compound  space group  system  theory  remark  result  expt.
Zr3TaS8  R-3m  neutral S vacancy (next to 1 Ta and 2 Zr), 24-atom cell  r2SCAN+SOC  -  density of states within about 0.4 eV of the Fermi level 0.370 states/eV per atom  -
Rh6CaGe4  P-6m2  -  DFT-r2SCAN  -  unscreened plasma energy of free electrons 3.20 eV; least unscreened plasma energy over polarisations 3.05 eV; lowest plasmon 18.45 eV; sunlight absorbed by an opaque piece 44 %; daylight through a 10 nm film 25 %; width of hyperbolic range 0.00 eV  -
NiTe2/monolayer WSe2  -  -  r2SCAN+rVV10  -  unrelaxed work of separation 0.295 J/m²; spacing 3.56 Å; work function of the contact 4.66 eV; change of vacuum level on adding the sheet -0.109 eV  -
Mn6GePo4  P4/n  -  r2SCAN+rVV10  -  shear modulus 17 GPa; Young's modulus 42 GPa  -
In0.25Al0.125Ga0.625As–AlAs0.75Sb0.25 heterointerface, (001) orientation, at the in-plane lattice constant of GaAs  -  -  HSE06+SOC  -  electron barrier from the first layer into the second 0.153 eV; hole barrier from the first layer into the second 0.0968 eV; calculated first layer's gap 1.16 eV; calculated second layer's gap 1.41 eV  -
cubic perovskite strontium metasilicate  -  -  DFT (LDA)  -  hole mass (harmonic mean over directions) 0.854 m_e  -
BaSi7P10  P1  P_i  r2SCAN with HSE06 band edges  further charges may be stable  zero phonon line (electron capture at charge +3) 0.77 eV; relaxation energy (electron capture at charge +3) 0.25 eV; mean phonon energy (electron capture at charge +3) 29 meV; lower bound on the Huang Rhys factor (electron capture at charge +3) 8.5; classical barrier to nonradiative capture (electron capture at charge +3) 0.28 eV; emission peak if radiative (electron capture at charge +3) 0.52 eV  -
SrBiSbO6  P-31c  -  DFT-r2SCAN  -  bulk over shear modulus 2.11; longitudinal sound speed 4.90 km/s; transverse sound speed 2.64 km/s; mean sound speed 2.95 km/s; Debye temperature 354 K; minimum lattice thermal conductivity 0.92 W/(m K)  -
Au4SrBa4  C2/m  -  DFT-r2SCAN  -  interband ε2 (3 eV) 0.63; interband ε2 (5 eV) 6.1  -
RhBaO2  Cmcm  -  DFT-r2SCAN  -  electrons per atom (filled shells, Ba 5p) 5.9; band centre from the Fermi level (filled shells, Ba 5p) -12.59 eV; electrons per atom (filled shells, Rh 4d) 7.6; band centre from the Fermi level (filled shells, Rh 4d) -2.60 eV; electrons per atom (filled shells, O 2p) 5.0; band centre from the Fermi level (filled shells, O 2p) -4.04 eV  -
AlRhRuMn  F-43m  -  DFT-r2SCAN  -  bulk modulus 208 GPa  -
Ti2Zr2CaSr2BaO12  R3m  -  DFT-r2SCAN  -  volume 13 Å³ per atom  -
Nd4Na5Si4O16F  I-4  Mg_Na, site 8g at 0.09 0.39 0.48, in the growth that favours it most  r2SCAN with HSE06 band edges  further charges may be stable  formation energy with Fermi level at valence band top (charge +1) -3.07 eV; formation energy with Fermi level at valence band top (charge -1) 8.93 eV  -
Ga10NiPr3  Pmmm  -  DFT-r2SCAN  -  phonon energy below which half of the resistivity at 77 K lies 9.8 meV  -
Ga2ZnLi4  Cmcm  (100) facet  DFT-r2SCAN  -  surface energy 0.8 J/m²  -
Sn2Hg2Ag4S5ClSe2  P1  middle pair  DFT-PBEsol  doubtful  interaction energy of the pair (negative for attraction) -0.538 eV  -
LiSiSe2  P-1  -  DFT-r2SCAN  -  formation energy -0.9 eV per atom  -
Pt3Pd7  P-1  Ag substituting for Pd (site 1 of 4), 1 in 21  rMS-RPBEl  doubtful: it includes the strain energy of another functional's geometry  substitution energy 0.1 eV  -
GdNi  Cmcm  -  HSEsol  -  magnetic moment 3.7 μB per atom  saturation moment per atom = 3.6 μB (orthorhombic CrB type, earlier magnetization measurement)
Ga2O3  -  Si migration by the vacancy mechanism, β-phase, on Ga's site, paired with a vacancy of Ga, charge -2  DFT-HSE06  r2SCAN's barrier changed by +0.40 eV from the smaller supercell to the larger, so it may not be converged in the cell's size; this method missed its lab check  migration barrier (within the (1 0 0) plane) 3.28 eV  -
PaGa2PbBr8  P2/m  -  r2SCAN+rVV10  -  volume 35 Å³ per atom  -
CuLaSi  P63/mmc  -  r2SCAN+SOC  The undoped crystal's own electrons and holes change the coefficient by 10 μV/K or more up to 10²¹ per cm³ at 300 K, up to 10²¹ at 600 K and up to 10²¹ at 900 K, and the second set's often at heavier doping and lower temperature too. Those values, of which some even have their sign reversed, hang on the overlap, and on giving electrons and holes the same relaxation time. r2SCAN can close a real gap. HSE06 gives these bands no gap  undoped conductivity over relaxation time (300 K) 110 ×10¹⁸ per Ω m s; undoped conductivity over relaxation time (600 K) 110 ×10¹⁸ per Ω m s; undoped conductivity over relaxation time (900 K) 120 ×10¹⁸ per Ω m s  -
Cs4AgI3  Cmmm  at 4 GPa  DFT-PBEsol  -  lowest optical phonon at the zone centre (negative if imaginary) -32.81 cm⁻¹; mean electronic relative permittivity 4.302; long-wavelength refractive index (mean over directions) 2.074  -
CuPd3Ba3  C2/m  -  DFT-r2SCAN  -  nearest neighbours (Pd–Cu) 2.54 Å; nearest neighbours (Pd–Pd) 2.86 Å; nearest neighbours (Ba–Pd) 3.04 Å  -
Cs2NpO4  I4/mmm  -  r2SCAN+U  -  electrons per atom (filled shells, O 2p) 4.7; band centre from the valence band top (filled shells, O 2p) -2.06 eV  -
PtNi2Co  P4/mmm  -  r2SCAN+SOC  -  magnetic anisotropy constant -3.18 MJ/m³; magnetic anisotropy energy -0.32 meV per magnetic atom; spin magnetisation 0.98 T  -
Pt5RhW2  Amm2  -  DFT-r2SCAN  -  interband ε2 (3 eV) 37; interband ε2 (5 eV) 8.7  -
C12H21F2NO3S  P21  -  DFT-HSE06  -  calculated band gap 5.7 eV  -
Zn3Mo2O9  P21/m  Zn vacancy, site 2e at 0.1 0.25 0.76  r2SCAN with HSE06 band edges  -  unpaired electrons (charge +2) 0.00; unpaired electrons (charge +1) 1; unpaired electrons (charge 0) 0.00; unpaired electrons (charge -1) 1; unpaired electrons (charge -2) 0.00  -
barytocalcite barium calcium carbonate  -  F_O, site 2e at 0.64 0.25 0.51, in the growth that favours it most  r2SCAN with HSE06 band edges  further charges may be stable  formation energy with Fermi level at valence band top (charge +1) -0.93 eV; formation energy with Fermi level at valence band top (charge 0) 2.48 eV; formation energy with Fermi level at valence band top (charge -1) 5.89 eV  -
V4GeC2As  P-6m2  (10-10) surface, ending in Ge (out of V2Ge) over 2 V (out of V2As) and 2 C  DFT-r2SCAN  -  work function 4.0 eV  -
amorphous Al0.4Hf0.38Y0.22O1.69  -  -  r2SCAN with HSE06's shift  a learned potential made the glass  calculated Tauc gap 5.68 eV; refractive index at 633 nm 1.937  -